{"compound": "(110)-oriented PtRhMnMg surface", "space_group": "F4̄3m, #216", "system": "t_film = 8.6 Å", "method": "TASK", "work function [eV]": 3.93}
{"compound": "(100)-oriented Heusler GaTiFe₂ surface", "system": "outermost layer 2 Fe, subsurface TiGa", "method": "DFT (r2SCAN)", "work function [eV]": 3.82}
{"compound": "(210)-oriented inverse perovskite PbNd₃N surface", "method": "DFT (r2SCAN)", "work function [eV]": 2.88}
{"compound": "(010)-oriented OsSr₃O₆ surface", "space_group": "P1̄, #2", "system": "outermost layer O, subsurface Sr", "method": "DFT (r2SCAN)", "work function [eV]": 3.75}
{"compound": "(101̄0)-oriented Sn₂AuCo₃ surface", "space_group": "P3̄m1, #164", "system": "t_film = 11.2 Å", "method": "hybrid DFT (HSE06)", "remark": "doubtful", "work function [eV]": 4.38}
{"compound": "(001)-oriented TiYGe surface", "space_group": "I4/mmm, #139", "system": "outermost layer Y, subsurface Ge", "method": "DFT (r2SCAN)", "work function [eV]": 2.36}
{"compound": "Gd", "space_group": "R-3m", "system": "(0001) surface", "method": "DFT (r2SCAN)", "work function [eV]": 3.66, "observed": "Gd (P63/mmc): work function = 3.3 eV ((0001) face, 295 K, angle-resolved photoemission with synchrotron radiation)"}
{"compound": "Y2ZrN3", "space_group": "P-3m1", "system": "(10-10) surface, 8.7 Å film", "method": "vdW-DF3-opt2", "work function [eV]": 3.58}
{"compound": "(112̄3)-oriented Os₃Ce₂Si surface", "space_group": "R3̄m, #166", "method": "DFT (r2SCAN)", "work function [eV]": 3.44}
{"compound": "(111)-oriented FeMn₄Ge surface", "space_group": "Cmmm, #65", "method": "DFT (r2SCAN)", "work function [eV]": 3.75}
{"compound": "(104)-oriented PdRh₃Fe₄ surface", "space_group": "P4/mmm, #123", "method": "DFT (r2SCAN)", "work function [eV]": 4.71}
{"compound": "(110)-oriented MoWZr surface", "space_group": "Imma, #74", "method": "DFT (r2SCAN)", "work function [eV]": 3.83}
{"compound": "BaCaIrGa", "space_group": "R3m", "system": "(11-20) surface, 8.6 Å film", "method": "hybrid DFT (HSE06)", "work function [eV]": 2.70}
{"compound": "Sr3Zn2In4", "space_group": "C2/m", "system": "(001) surface, ending in In over Zn", "method": "DFT (r2SCAN)", "work function [eV]": 2.91}
{"compound": "ZrSiSb", "space_group": "I4/mmm", "system": "(114) surface", "method": "DFT (r2SCAN)", "work function [eV]": 4.53}
{"compound": "Fe2Al", "space_group": "P-3m1", "system": "(01-11) surface, ending in Fe over Al", "method": "DFT (r2SCAN)", "work function [eV]": 4.67}
{"compound": "platinum ditelluride", "space_group": "C2/m, #12", "system": "nanosheet, 2-layer-thick film", "method": "rVV10", "work function [eV]": 4.55, "observed": "PtTe2 (1T, P-3m1): work function = 4.65 eV (single crystal, (001) face, ultraviolet photoelectron spectroscopy)"}
{"compound": "(110)-oriented spinel V₂CuS₄ surface", "system": "outermost layer S, subsurface V", "method": "DFT (r2SCAN)", "work function [eV]": 5.63}
{"compound": "(101̄0)-oriented Os₂Sm surface", "space_group": "P6₃/mmc, #194", "system": "outermost layer Sm₂Os, subsurface 2 Os", "method": "DFT (r2SCAN)", "work function [eV]": 2.89}
{"compound": "Zr3Al2", "space_group": "P42/mnm", "system": "(101) surface, ending in Al over Zr", "method": "DFT (r2SCAN)", "work function [eV]": 4.30}
{"compound": "Zr4PtGa", "space_group": "P4/mcc", "system": "(101) surface", "method": "DFT (r2SCAN)", "work function [eV]": 3.67}
{"compound": "(001)-oriented Cr₂ThSi₂C surface", "space_group": "P4/mmm, #123", "method": "r²SCAN+rVV10", "work function [eV]": 2.97}
{"compound": "(011)-oriented Al₂Zn₉Y₃ surface", "space_group": "Immm, #71", "system": "outermost layer Zn, subsurface Zn and YZnAl", "method": "DFT (r2SCAN)", "work function [eV]": 4.16}
{"compound": "Y10Sn3Sb3", "space_group": "P-62m", "system": "(10-11) surface, ending in half a plane of Y over Sn", "method": "DFT (r2SCAN)", "work function [eV]": 3.19}